DFT results

When MnAlF5 (space group Immm) is calculated with r2SCAN+U, the electron m* (∥ a) is 0.62 m_0, the me*[010] is 0.64 m_0 and the me* along c is 0.72 m_0. We ran r2SCAN meta-GGA on YGe₂ (space group No. 8) and found that its elastic modulus c44 is 39.4 GPa, its elastic modulus c55 is 28.2 GPa, its elastic modulus c66 is 69.6 GPa, its elastic modulus c15 is -1.8 GPa, its elastic modulus c25 is 2.6 GPa and its elastic modulus c35 is 2.5 GPa. When a native fluorine interstitial in Ba₂CaF₆ (space group No. 71) (in the growth that favours it most) is calculated with r2SCAN with HSE06 band edges, the E_form at the VBM (q = +1) is 0.46 eV and the E_form at the VBM (q = -1) is 2.89 eV. We ran G0W0 from r2SCAN on Ba₂YGaTe₅ (space group No. 36) (on the r2SCAN+rVV10 structure) and found that its calculated Eg is 1.55 eV. When Ba2YGaTe5 (Cmc21) is measured, the band gap is 1.08 eV (powder, diffuse reflectance). We ran r2SCAN meta-GGA on Zr2NiSb (space group P21/m) and found that its mean net atomic charge of Zr from Bader analysis is 1.43 e, its mean net atomic charge of Ni from Bader analysis is -1.48 e and its mean net atomic charge of Sb from Bader analysis is -1.38 e. When V₄MnGa (space group No. 123) is calculated with r2SCAN meta-GGA, the mean atomic volume is 13.8 Å^3/atom. When La₅S₇ (space group No. 12) is calculated with r2SCAN+rVV10, the electronic density of states at the Fermi level N(EF) is 0.15 per eV per atom. When V₂O₃F (space group No. 63) is calculated with HSE06 hybrid DFT, the high-frequency dielectric constant ε∞ is 5.03, the RI is 2.24, the linear birefringence is 0.132, the reflectance R (hν < Eg) is 0.147 and the high-frequency polarizability α∞ is 8.88 Å³ per formula unit. When the dilute limit of Ir doping in Ti₄CN₃ (space group No. 221) is calculated with r2SCAN meta-GGA (remark: it replaces Ti; with a chemical potential of -2.13 eV for the replaced atom), the ΔH_sol (elemental solute reference) is 3.80 eV. When C₂₆H₂₈CoN₆O₈ (space group No. 2) is calculated with r2SCAN+rVV10, the electron band mass is 14.00 m_0. When Ag₂Au₉In (space group No. 123) is calculated with r2SCAN meta-GGA, the Fermi-level DOS including spin-orbit effects is 0.29 per eV per atom. When C₈H₂₂I₆N₂Sn₂ (space group No. 15) is calculated with r2SCAN+rVV10, the mean atomic volume is 14.4 Å^3/atom. We ran r2SCAN with HSE06 band edges on a selenium-for-antimony substitution in IrSb₂ (space group No. 14) (site 4e at 0.16 0.64 0.32) (remark: further charges may be stable) and found that its no-phonon line energy for hole trapping by the defect in charge state -1 is 0.50 eV, its lattice relaxation energy for hole capture by the -1 charge state is 0.17 eV, its avg. phonon energy (h⁺ capture at q = -1) is 15 meV, its lower-bound estimate of the Huang–Rhys parameter S for hole trapping in charge state -1 is 11.2, its classical energy barrier for hole capture by multiphonon emission at charge -1 is 0.17 eV and its peak photon energy emitted if hole capture by the -1 charge state is radiative is 0.33 eV. We ran r2SCAN meta-GGA on ordered In₀.₅Al₀.₅N (space group No. 26) (remark: signs depend on the cell's orientation) and found that its electro-optic coefficient r13 is 1.44 pm/V, its electro-optic coefficient r33 is -1.18 pm/V, its electro-optic coefficient r51 is 0.94 pm/V, its electro-optic coefficient r23 is 0.43 pm/V and its electro-optic coefficient r42 is 0.23 pm/V. When an isolated sheet of TiS₂ (titanium disulfide) (+1% biaxial strain in its plane) is calculated with DFT (PBEsol), the average DOS within approximately ±0.2 eV of the Fermi level is 0.204 states/eV per atom, the elastic strain energy is 1.947 meV per atom and the average in-plane stress σ2D (+ tensile, − compressive) is 0.939 N/m. We ran r2SCAN meta-GGA on Ag₂CdGeS₄ (space group No. 121) (on the lattice of Ag2CdSnS4) and found that its lowest optical phonon frequency at Γ (imaginary shown as negative) is 40.41 cm⁻¹. We ran r2SCAN meta-GGA on EuPS₃ (space group No. 14) (at 600 K) and found that its lattice heat conductivity is 0.86 W m⁻¹ K⁻¹, its isotopically pure lattice thermal conductivity is 0.86 W m⁻¹ K⁻¹, its κph with boundary scattering for 100 nm grains is 0.67 W m⁻¹ K⁻¹, its lattice contribution to the thermal diffusivity is 0.51 mm²/s, its isochoric heat capacity per unit volume is 1.70 MJ/(m³ K) and its heat-capacity-weighted anharmonic linewidth-to-frequency ratio in percent is 5.3. When LaRh₂Cu₂B (space group No. 35) is calculated with r2SCAN meta-GGA, the La 5d orbital occupancy per atom is 2.2, the band center ε_5d − EF of occupied La states is -2.86 eV, the La 4f orbital occupancy per atom is 0.2, the band center ε_4f − EF of occupied La states is -2.20 eV, the Rh 4d orbital occupancy per atom is 8.3 and the band center ε_4d − EF of occupied Rh states is -2.82 eV. When the (101̄0) surface plane of BiCoSeO₆ (space group No. 163) (Co (out of CoSe) termination above half a plane of O, half a plane of O, Se (out of CoSe) and Bi₂O₄) is calculated with r2SCAN+U, the surface relaxation Δz of the outer Co atoms (relative to the slab center, outward positive) is -0.26 Å. We ran r2SCAN+rVV10 on Sr₄PbTeSe₄ (space group No. 87) and found that its mean atomic volume is 31.4 Å^3/atom. We ran r2SCAN+rVV10 on C₁₈H₂₂Cl₄N₁₀O₃Re₂ (space group No. 12) and found that its c-axis hole mass mh,c is 17 m_0 and its m*h,b is 43 m_0. When Y₂HfS₅ (space group No. 62) is calculated with r2SCAN meta-GGA, the strongest infrared line wavenumber is 212 cm⁻¹, the absolute infrared intensity of the most intense band is 1078 km/mol, the total IR intensity is 4255 km/mol and the highest polar LO phonon frequency is 367 cm⁻¹. When AgCuAl₂S₄ (space group No. 82) is calculated with r2SCAN meta-GGA, the lowest optical phonon frequency at Γ (imaginary shown as negative) is 55.79 cm⁻¹ and the κL perpendicular to c at 300 K is 2.309 W m⁻¹ K⁻¹. We ran r2SCAN+rVV10 on non-crystalline Si₀.₆₇P₀.₂Zr₀.₁₃O₂.₁ (remark: a learned potential made the glass; this method failed its lab check; its conductivities tend to be low) and found that its vibrational thermal conductivity at 100 K in the Allen–Feldman model is 0.417 W m⁻¹ K⁻¹, its vibrational thermal conductivity at 150 K in the Allen–Feldman model is 0.561 W m⁻¹ K⁻¹, its vibrational thermal conductivity at 200 K in the Allen–Feldman model is 0.659 W m⁻¹ K⁻¹, its vibrational thermal conductivity at 250 K in the Allen–Feldman model is 0.729 W m⁻¹ K⁻¹, its vibrational thermal conductivity at 400 K in the Allen–Feldman model is 0.856 W m⁻¹ K⁻¹ and its vibrational thermal conductivity at 500 K in the Allen–Feldman model is 0.904 W m⁻¹ K⁻¹. We ran r2SCAN meta-GGA on ZnPb₅Se₆ (space group No. 12) (on the lattice of CdPb5Se6) and found that its lowest optical phonon frequency at Γ (imaginary shown as negative) is -78.34 cm⁻¹. When Y₃Rh₄In (space group No. 123) is calculated with r2SCAN meta-GGA, the C_abs/V of a small sphere in water (400–700 nm) is 20 μm²/μm³ and the C_abs/V of a small sphere in water (700–1350 nm) is 6.3 μm²/μm³. When C₁₀H₁₈CdN₄O₈ (space group No. 12) is calculated with r2SCAN+rVV10, the C 2p orbital occupancy per atom is 2.6, the occupied C 2p band centre relative to the VBM is -4.51 eV, the O 2p orbital occupancy per atom is 4.9 and the occupied O 2p band centre relative to the VBM is -3.41 eV. We ran r2SCAN+U on RaCu3O4 (space group Cmmm) and found that its magnitude of the spin contribution to the copper magnetic moment in the presence of SOC is 0.60 Bohr magnetons. When ordered Mg₀.₅Zn₀.₅Zr (space group No. 99) is calculated with r2SCAN meta-GGA, the heat of formation is -0.12 eV atom⁻¹. When Cs3BiSb2O6 (space group P-3m1) is calculated with r2SCAN meta-GGA, the in-plane (ab) hole effective mass is 0.39 m_0 and the c-axis hole mass mh,c is 0.44 m_0. We ran r2SCAN+rVV10 on P63/mmc Ti3Al(0001) on P63mc GaN(11-20) and found that its shortest distance across the interface is 2.15 Å and its interface dipole Δ is 0.20 eV. When SrGa₂O₄ (strontium gallate) (space group No. 14) is calculated with r2SCAN meta-GGA, the band gap pressure coefficient is 27.9 meV/GPa, the calculated slope of Eg versus the natural logarithm of volume is -2.47 eV, the calculated rate of change of the minimum vertical gap with the natural logarithm of volume is -2.47 eV and the bulk modulus is 88.7 GPa.